Y2AuZn [P4/mmm] was studied in DFT-r2SCAN, where its colour CIELAB (L*) equals 72, its colour CIELAB (a*) equals 3, its colour CIELAB (b*) equals 2 and its colour CIELAB (C*) equals 4.
trigonal NbW4Mo [P3m1] was studied in DFT-r2SCAN, where its resistivity from phonons at 300 K (in the basal plane) equals 4.455 μΩ cm, its resistivity from phonons at 300 K (along c) equals 4.642 μΩ cm, its electron-phonon coupling constant λ equals 0.226 and its electrons' mean free path at 300 K equals 21.50 nm.
Y6ZnSe5 [C2/m] was studied in DFT-r2SCAN, where its colour CIELAB (L*) equals 66, its colour CIELAB (a*) equals 1, its colour CIELAB (b*) equals 11 and its colour CIELAB (C*) equals 11.
a Ti3Ni gate on amorphous Al2O3 was studied in DFT-r2SCAN (remark: a learned potential made the glass; this method failed a lab check: effective work function on HfO₂), where its effective work function equals 3.650 eV.
hexagonal Hf5Si3 [P63/mcm] was studied in DFT-r2SCAN, where its phonon energy below which half of the resistivity at 77 K lies equals 13 meV.
orthorhombic Ti3Mn [Immm] was studied in DFT-PBEsol, where its formation energy equals -0.17 eV per atom.
Within DFT-r2SCAN, perovskite-type CeRh3B is found to have a density of 10.24 g/cm³, an energy above competing phases of -1 meV/atom and a cohesive energy of 6.09 eV/atom.
Within r2SCAN+rVV10, rhombohedral AgBiP2Se6 [R-3] is found to have a nearest neighbours (P–Se) of 2.19 Å, a nearest neighbours (Ag–Se) of 2.77 Å and a nearest neighbours (Bi–Se) of 2.95 Å.
Within DFT-r2SCAN, monoclinic Zr3Cu2Ga4 [C2/m] is found to have a mean Bader basin volume (Zr) of 15.2 Å³, a mean Bader basin volume (Cu) of 15.6 Å³ and a mean Bader basin volume (Ga) of 18.6 Å³.
melilite-type Sr2ZnGe2OS6 was studied in DFT-r2SCAN, where its mean on site force constant (Sr) equals 71 N/m, its mean on site force constant (Zn) equals 113 N/m, its mean on site force constant (Ge) equals 319 N/m, its mean on site force constant (O) equals 200 N/m and its mean on site force constant (S) equals 138 N/m.
Within r2SCAN+SOC, cubic Mg6Al2N [Fm-3m] (same cell size and shape as Mg6In2N) is found to have a density of states within about 0.2 eV of the Fermi level of 0.430 states/eV per atom.
Within DD-RSH-CAM, interstitial Be (Be_i) in tetragonal Be4Te3Se [P-4m2] (remark: further charges may be stable) is found to have a transition level above valence band (+2/+1) of 1.49 eV, a transition level below conduction band (+2/+1) of 1.42 eV, a transition level above valence band (+1/0) of 1.98 eV and a transition level below conduction band (+1/0) of 0.93 eV.
the tetragonal Ti2PdCu2 (1 1 0) surface [P4/nmm] (4.5 Å thick) was studied in HSEsol, where its calculated band gap equals 0.00 eV.
Within DFT-r2SCAN, orthorhombic Pd [Cmcm] is found to have a volume of 15.0 Å³ per atom. Measurements on Pd (Fm-3m) find a volume of 14.71 Å³/atom (diffraction).
the orthorhombic Ca2SnO4 (1 1 0) surface [Pbam] (top layer Ca, then O, from the bulk band edges) was studied in DFT-HSE06, where its surface electron affinity equals 0.87 eV.
hexagonal ZrO (strained +5.4% in shear between [0001] and [1-100]) was studied in HSE03, where its lowest optical phonon at the zone centre (negative if imaginary) equals 190.8 cm⁻¹.